What is the first ionization potential of No? It is 639 kJ/mol. For Lr, the first ionization potential is 479 kJ/mol.